First-principles data

## RbSrTiCl6 [Cc]
r2SCAN+U+rVV10 results
theoretical least direct gap: 1.74 eV

## Y2RuPdC [P4/mmm]
r²SCAN results
states at the Fermi level per eV per atom of its element (Y 4d): 0.45
states at the Fermi level per eV per atom of its element (Ru 4d): 0.70
states at the Fermi level per eV per atom of its element (Pd 4d): 0.31
states at the Fermi level per eV per atom of its element (C 2p): 0.22

## NaPbB5O9 [P21/c, no. 14], V_O, site 4e at 0.43 0.63 0.73
r2SCAN with HSE06 band edges results
remark: further charges may be stable
zero phonon line (electron capture at charge +1): 3.10 eV
relaxation energy (electron capture at charge +1): 2.88 eV
mean phonon energy (electron capture at charge +1): 23 meV
lower bound on the Huang Rhys factor (electron capture at charge +1): 123.2
classical barrier to nonradiative capture (electron capture at charge +1): 0.00 eV

## Li7AuN2 [Cmmm, no. 65]
r2SCAN shifted to the HSE06 gap results
refractive index at long wavelengths: 3.49
electronic permittivity: 12.2
refractive index at 589 nm: 4.27
birefringence at long wavelengths: 1.192
birefringence at 589 nm: 1.549
onset of direct absorption at 1 per μm: 0.35 eV

## TlGeVBr6 [P312, no. 149]
r2SCAN+U+rVV10 results
energy above hull: 74 meV/atom
density: 4.63 g/cm³
formation energy with spin-orbit coupling: -0.810 eV/atom

## ordered Cd0.4Zn0.6Se0.6Te0.4 [R3m, no. 160]
HSE results
lattice constant a: 4.272 Å
lattice constant c: 52.73 Å
density: 5.459 g/cm³
mean distance to the nearest neighbour: 2.567 Å

## YOs2Si2(001) slab [I4/mmm, no. 139]
r²SCAN results
surface energy: 1.70 J/m2

## MgZr2Zn6 [P6/mmm, no. 191]
r²SCAN results
absorption of a small sphere in water (400 to 700 nm): 15 μm²/μm³
absorption of a small sphere in water (700 to 1350 nm): 5.1 μm²/μm³

## NaRa4CuO4(CO3)2 [I-42m, no. 121]
r²SCAN results
hole mass (in the ab plane): 1.9 m_e

## CuPN2 [I-42d], interstitial Cu
HSE results
remark: further charges may be stable
transition level above valence band (+1/-1): 3.16 eV
transition level below conduction band (+1/-1): 0.13 eV

## ZnTi0.875Ge0.125O3 [R-3, no. 148], disordered solid solution
HSE results
theoretical band gap with spin-orbit coupling: 4.78 eV
theoretical least direct gap: 4.88 eV
theoretical gap bowing: 3.37 eV

## orthorhombic Al4CO4(010) with a 3C-Ag(100) overlayer, lattice match 2
r2SCAN+rVV10 results
remark: this method failed a lab check: work of separation
work of separation: 0.754 J/m²

## trirutile MgTa2O6, -1.5% biaxial strain in the (001) plane
HSE results
theoretical smallest direct gap: 4.629 eV
hole mass (harmonic mean over directions): 1.757 m_e
energy relative to the unstrained cell: 5.812 meV/atom
mean in-plane stress, positive in tension: -5.542 GPa
expt.: MgTa2O6 (P42/mnm): optical gap = 4.28 eV (at an unstated temperature, from the absorption edge in transmission, on a single crystal)

## AgAlSeS [Cc], S on Al's site, in the growth that favours it most
r2SCAN with HSE06 band edges results
formation energy with Fermi level in mid gap: 2.81 eV

## C4H8N16O2 [P-1]
r2SCAN+rVV10 results
electron mass (at 9° from b): 5.9 m_e
electron mass (at 21° from [111]): 16 m_e

## Rh [P63/mmc]
r²SCAN results
bulk modulus: 283 GPa
expt.: Rh (Fm-3m): bulk modulus = 269 GPa

## LaRhPtP2 [P4/nmm]
r²SCAN results
shear modulus: 67.0 GPa
Young's modulus: 176 GPa
Poisson ratio: 0.31
density: 9.44 g/cm³
hydrostatic bulk modulus: 154 GPa
universal anisotropy index: 0.16

## Rb2CuICl3 [Aea2, no. 41]
r2SCAN+U+rVV10 results
net moment: 0.00 μB/atom

## ErLuTe2 [R-3m]
r²SCAN results
remark: 4f levels left out
theoretical band gap: 0.00 eV

## Y6BiSb2As3 [C2/m]
r2SCAN+rVV10 results
permittivity at 633 nm (ε1): 7.6
permittivity at 633 nm (ε2): 11

## V3Fe [P4/mmm, no. 123]
r²SCAN results
states at the Fermi level per eV per atom of its element (V 3d): 0.63
states at the Fermi level per eV per atom of its element (Fe 3d): 0.28

## Y4N2S3 [Pnnm, no. 58], Mg_Y, site 4g at 0.21 0.44 0
r2SCAN with HSE06 band edges results
remark: further charges may be stable
unpaired electrons (charge +2): 1
unpaired electrons (charge +1): 0.00
unpaired electrons (charge -1): 0.00

## MgPt3(SO4)6 [R3, no. 146]
r2SCAN and HSE06 results
remark: signs depend on the cell's orientation
piezoelectric stress coefficient (e11): 0.08 C/m²
piezoelectric stress coefficient (e14): -0.05 C/m²
piezoelectric stress coefficient (e15): -0.06 C/m²
piezoelectric stress coefficient (e22): -0.01 C/m²
piezoelectric stress coefficient (e31): 0.02 C/m²
piezoelectric stress coefficient (e33): 0.26 C/m²

## GdGaSn2 [Cmcm, no. 63]
r²SCAN results
energy of formation: -0.39 eV/atom

## Sr2Al2Br [R-3m]
r2SCAN+rVV10 results
mean Bader basin volume (Sr): 21.8 Å³
mean Bader basin volume (Al): 31.6 Å³
mean Bader basin volume (Br): 42.5 Å³

## Ge5Si2C9 [Pm, no. 6], neutral V_C (site 8 of 9), 32-atom cell
HSE results
density of states within about 0.4 eV of the Fermi level: 0.154 states/eV per atom

## Ca2CrN3 [P-1, no. 2], mobile holes (h⁺)
r2SCAN with spin–orbit coupling results
remark: The undoped crystal's own electrons and holes change the coefficient by 10 μV/K or more up to 10¹⁹ per cm³ at 900 K, and the second set's often at heavier doping and lower temperature too. Those values, of which some even have their sign reversed, hang on the gap, and on giving electrons and holes the same relaxation time. r2SCAN usually makes a gap too narrow. HSE06 gives these bands a gap of 2.04 eV
Seebeck coefficient at 300 K (doping 1e+18 per cm³): 687 μV/K
Seebeck coefficient at 300 K (doping 1e+19 per cm³): 489 μV/K
Seebeck coefficient at 300 K (doping 1e+20 per cm³): 297 μV/K
Seebeck coefficient at 300 K (doping 1e+21 per cm³): 132 μV/K

## KOsH2Br8 [P-1]
r2SCAN+rVV10 shifted to the HSE06 gap results
theoretical onset above band gap: 0.03 eV
onset of direct absorption at 10 per μm: 1.81 eV
direct absorption at 589 nm: 22 per μm
efficiency of an ideal solar cell 0.5 μm thick by direct absorption: 29.3 %

## TiNbFeCo [F-43m, no. 216]
r²SCAN results
mean Bader charge (Ti): 1.32 e
mean Bader charge (Nb): 0.77 e
mean Bader charge (Fe): -1.05 e
mean Bader charge (Co): -1.04 e

## PtP2O7 [P21/c, no. 14]
r2SCAN shifted to the HSE06 gap results
refractive index at 589 nm (at 11° from a): 1.89
refractive index at 589 nm (along b): 1.98
refractive index at 589 nm (at 12° from c): 2.00

## ordered Mg0.5Hg0.5SiP2 [I-4, no. 82]
r²SCAN results
rms displacement at 298 K (Mg, c): 0.116 Å
rms displacement at 298 K (Mg, perpendicular to c): 0.102 Å
rms displacement at 298 K (Hg, c): 0.129 Å
rms displacement at 298 K (Hg, perpendicular to c): 0.116 Å
rms displacement at 298 K (Si, c): 0.082 Å
rms displacement at 298 K (Si, perpendicular to c): 0.082 Å

## tetragonal CuCr2O4 [I41/amd, no. 141]
r2SCAN+U results
remark: without scattering by spins
lattice thermal conductivity along a at 300 K by the Boltzmann equation in r2SCAN+U: 7.01 W/(m K)
lattice thermal conductivity along b at 300 K by the Boltzmann equation in r2SCAN+U: 7.01 W/(m K)
lattice thermal conductivity along c at 300 K by the Boltzmann equation in r2SCAN+U: 6.13 W/(m K)
lattice thermal conductivity in its best direction at 300 K by the Boltzmann equation in r2SCAN+U: 7.01 W/(m K)
mean lattice thermal conductivity with one isotope of each element at 300 K by the Boltzmann equation in r2SCAN+U: 6.75 W/(m K)